We ran DFT (r2SCAN) on ZrPtAl (space group P-62m) and found that its shear modulus is 54.2 GPa, its Young's modulus is 146 GPa, its Poisson ratio is 0.35, its density is 9.78 g/cm³, its hydrostatic bulk modulus is 165 GPa and its universal anisotropy index is 2.0. We ran DFT-PBEsol on WSi (space group P213) and found that its Poisson's ratio (Hill average) is 0.271, its longitudinal speed of sound in a polycrystal is 5.915 km/s, its transverse speed of sound in a polycrystal is 3.313 km/s and its elastic Debye temperature is 452.8 K. We ran r²SCAN+rVV10 on Ca3Ag4Bi4 (space group Immm) and found that its reflectance (450 nm) is 52 %, its reflectance (550 nm) is 49 %, its reflectance (633 nm) is 46 % and its reflectance (650 nm) is 46 %. When C26H20B2F8N8Pd (space group P-1) is calculated with r²SCAN+rVV10, the energy above hull is 237 meV/atom, the cohesive energy is 5.22 eV/atom and the density is 1.91 g/cm³. In the lab, Ga (Cmcm) shows a volume of 18.63 Å³/atom (220 K, diffraction). We ran r²SCAN+D3(BJ) on hcp gallium and found that its volume is 17.5 Å³ per atom. When NbTcS4 (space group Pm) (temperature: 300) is calculated with r²SCAN+rVV10, the lattice thermal conductivity in its best direction at 300 K by the Boltzmann equation in r2SCAN is 78.53 W/(m K), the mean lattice thermal conductivity with one isotope of each element at 300 K by the Boltzmann equation in r2SCAN is 51.92 W/(m K), the share of the heat-carrying phonons' scattering that is by four-phonon collisions at 300 K by the Boltzmann equation in r2SCAN is 2.5 %, the free path beyond which half of the heat is carried at 300 K by the Boltzmann equation in r2SCAN is 135.5 nm, the lattice thermal conductivity along a at 300 K by the Boltzmann equation in r2SCAN is 72.00 W/(m K) and the lattice thermal conductivity along b at 300 K by the Boltzmann equation in r2SCAN is 78.53 W/(m K). When Sr2ZnBiP (space group P21/m) is calculated with r²SCAN+SOC (remark: The undoped crystal's own electrons and holes change the coefficient by 10 μV/K or more up to 10¹⁸ per cm³ at 600 K and up to 10¹⁹ at 900 K, and the second set's often at heavier doping and lower temperature too. Those values hang on the gap, and on giving electrons and holes the same relaxation time. r2SCAN usually makes a gap too narrow), the undoped Seebeck coefficient (300 K) is 460 μV/K, the undoped Seebeck coefficient (600 K) is 235 μV/K and the undoped Seebeck coefficient (900 K) is 161 μV/K. When Sc4ZrRu (space group P4/mmm) is calculated with DFT (r2SCAN), the energy of formation is -0.22 eV per atom. We ran DFT (r2SCAN) on the 119Sn Mössbauer spectrum of Y4RhSn8 (space group Pmm2) and found that its mean isomer shift against CaSnO3 or SnO2 is 2.07 mm/s. When Y2CoTi2N5 (space group C2/m) is calculated with DFT (r2SCAN), the density is 5.32 g/cm³, the energy above competing phases is 262 meV/atom, the cohesive energy is 5.96 eV/atom and the states at Fermi level is 0.12 per eV per atom. When Na2ScCrSe4 (space group P2/m) (spiral order, spins rotating in 120° steps) is calculated with hybrid DFT (HSE06), the net moment is 0.00 μB per atom. When Te_Zn in Cd2ZnTe3 (space group Cc) is calculated with r²SCAN+rVV10 with HSE06 band edges, the transition level above valence band (-1/-2) is 1.39 eV and the transition level below conduction band (-1/-2) is 0.38 eV. We ran DFT (r2SCAN) on CaHfV2O8 (space group I-4m2) (at 300 K) and found that its cubic forces at classical thermal displacements percent of harmonic is 14, its four phonon percent of heat carrying phonons scattering is 7 and its tunnelling percent of conductivity is 13. We ran r²SCAN+U+rVV10 shifted to the HSE06 gap on Cs2VI2Cl4 (space group Immm) and found that its computed onset above band gap is 0.21 eV, its onset of direct absorption at 10 per μm is 1.81 eV, its direct absorption at 589 nm is 13 per μm and its efficiency of an ideal solar cell 0.5 μm thick by direct absorption is 26.7 %. When K3PbIrO6 (space group R-3c) is calculated with DFT (r2SCAN), the energy above hull is 0.0 meV/atom, the cohesive energy is 4.03 eV/atom, the density is 5.67 g/cm³ and the formation energy with spin-orbit coupling is -1.326 eV/atom. When the MoSeS/HfSeS vdW heterojunction is calculated with r²SCAN+rVV10, the binding energy is 15.45 meV/Å², the spacing is 3.355 Å and the interface dipole is 0.015 eV. We ran r²SCAN+rVV10 on the Rh (111)/anatase-structured TiO2 (001) interface (remark: this method failed a lab check: a work of adhesion's change between two substrates) and found that its work of separation is 1.54 J/m², its work of adhesion (at most twice the metal's surface energy) is 1.54 J/m² and its contact angle is 115 degrees. When PbYF5 (space group C2/c) is calculated with DFT (r2SCAN), the computed least direct gap is 5.83 eV and the computed band gap with spin-orbit coupling is 5.14 eV. We ran PBEsol+DMFT on V_O^× (site 2 of 2) in Mg5NiO6 (space group C2/m) (36 atoms per supercell) and found that its largest lasting moment of a d shell in the paramagnet is 1.898 μB and its largest instantaneous moment of a d shell is 1.926 μB. When silicon monoselenide (space group Cmc21) is calculated with r²SCAN+rVV10, the mean Bader charge (Si) is 1.09 e and the mean Bader charge (Se) is -1.09 e. When BaIr5B3 (space group Fmmm) is calculated with DFT (r2SCAN), the energy of formation is -0.38 eV per atom. We ran hybrid DFT (HSE06) on KZr(HPO4)(PO4) (space group P2/c) and found that its computed band gap is 6.18 eV. We ran r²SCAN+SOC on CsCl-type ZrZn (remark: The undoped crystal's own electrons and holes change the coefficient by 10 μV/K or more up to 10²¹ per cm³ at 300 K, up to 10²¹ at 600 K and up to 10²¹ at 900 K, and the second set's often at heavier doping and lower temperature too. Those values hang on the overlap, and on giving electrons and holes the same relaxation time. HSE06 gives these bands no gap) and found that its undoped Seebeck coefficient with scattering by density of states (300 K) is -7 μV/K, its undoped Seebeck coefficient with scattering by density of states (600 K) is -10 μV/K and its undoped Seebeck coefficient with scattering by density of states (900 K) is -9 μV/K. When Sc2Mg2Ti (space group I4/mmm) is calculated with DFT (r2SCAN), the permittivity at 633 nm (ε1) is -8.4 and the permittivity at 633 nm (ε2) is 23.